Calculated properties

- Hg₃SnF₆ in #14, gap: G0W0, wavelength: 589, thickness: 500: r2SCAN with independent particles and G0W0's gap difference in optical absorption threshold between polarizations 0.05 eV, α at λ = 589 nm 0.00 per μm, ε∞ (IPA) 3.30, Vd 18.0
- Ti(SCN)₂S in #1: r2SCAN, of the electrons alone, at long wavelengths Δn 0.928, refraction index 2.383
- ScFeH3 in Cmcm: DFT-r2SCAN highest magnetic moment on any atom 1.07 μB, magnetisation μ0M 0.00 T, absolute DOS spin polarization at EF 0.0 %, energy of the lowest non-ferromagnetic order relative to the ferromagnetic state -9 meV per magnetic atom
- WRuSi in #216: DFT-r2SCAN minimum optical phonon frequency ω_min at the Γ point (imaginary modes negative) 208.4 cm^-1
- rock-salt NbC in Fm-3m, -1.2% uniaxial strain along [110]: DFT-PBEsol electrical resistivity at 300 K 17.4 μΩ cm [expt.: unstrained NbC (Fm-3m): resistivity 51.1 μΩ cm (298 K)]
- SrFe₂P₄ in #139: DFT-PBE crystallographic density Dx 4.54 g/cm3, decomposition energy ΔEd (compound minus competing phases) 76 meV per atom, cohesive energy per atom 4.28 eV per atom, N(EF) 0.55 per eV per atom
- Bi3O2Se3 in I4/mmm: a Pourbaix diagram (r2SCAN+rVV10, with tabulated energies of ions and oxides) highest atomic fraction in aqueous or gaseous species (excluding O and H atoms) at pH 7 over the potential range −0.7 to 0.7 V 50 %, volume ratio of oxygen-containing solid products to the parent phase at its least stable potential between −0.7 and 0.7 V at pH 7 0.0, worst-case Pourbaix instability (pH = 7, E = −0.7 to 0.7 V) 1.06 eV per atom
- tetragonal barium peroxide in #139: DFT (LDA) volume 15.7 A^3/atom [expt.: volume 16.33 Å³/atom (diffraction)]